composition, source, volume of the unit cell [Å³]
"SiC (β (cubic), F-43m, 8 atoms per cell)", experimental, 82.88
"SrC2 (I4/mmm, Z = 2, powder, diffraction)", experimental, 114.5
"AgHPbC2SN2O (Pnma, Z = 4, 293 K, diffraction)", experimental, 623.2
"Sr2V3HO9 (P21/m, 30 atoms per cell, 293 K, diffraction)", experimental, 379.2
"Li3HS (cubic antiperovskite, Pm-3m, Z = 1, 300 K, synchrotron powder XRD)", experimental, 57.15
"NdNi2Sn2 (CeAl2Ga2 type, I4/mmm, Z = 2)", experimental, 196.9
"ThSiO4 (thorite, I41/amd, Z = 4, X-ray diffraction)", experimental, 321.5
"Te (α (γSe type), P3121, 3 atoms per cell, 298 K)", experimental, 101.9
"CaTiO3 (Cmmm, Z = 2, diffraction)", experimental, 107.5
"UB4Ru4 (I41/acd, 72 atoms per cell, diffraction)", experimental, 833.8
"GeTe (rhombohedral, R3m, hexagonal axes, Z = 3)", experimental, 161.3
"Te (trigonal, P3121, 3 atoms per cell)", experimental, 102.5
"Cs (bcc, Im-3m, 2 atoms per cell, 293 K)", experimental, 233.7
"CeRuSi3 (BaNiSn3 type, I4mm, Z = 2)", experimental, 176.4
"MnPtF6 (LiSbF6 type, R-3, hexagonal axes, 24 atoms per cell, powder)", experimental, 319.3
"BaFe2Se4O12 (P2/c, 38 atoms per cell, diffraction)", experimental, 557
"Na2Au (I4/mcm, 12 atoms per cell, diffraction)", experimental, 303.8
"Tl9CeTe6 (I4/m, 32 atoms per cell, 295 K, powder X-ray diffraction)", experimental, 1041
"Ni3S2 (heazelwoodite, rhombohedral, R32, hexagonal axes, Z = 3)", experimental, 204
"YNi5 (D2d, P6/mmm, 6 atoms per cell)", experimental, 81.5
"ErRh2Ge2 (CeAl2Ga2 type, I4/mmm, Z = 2)", experimental, 170.5
"Co2B (tetragonal CuAl2-type, I4/mcm, 12 atoms per cell)", experimental, 106.3
"Mn(BW)2 (P4/mbm, 10 atoms per cell, diffraction)", experimental, 105.8
"TlGdSe2 (α-NaFeO2 type, R-3m, hexagonal axes, Z = 3)", experimental, 358.4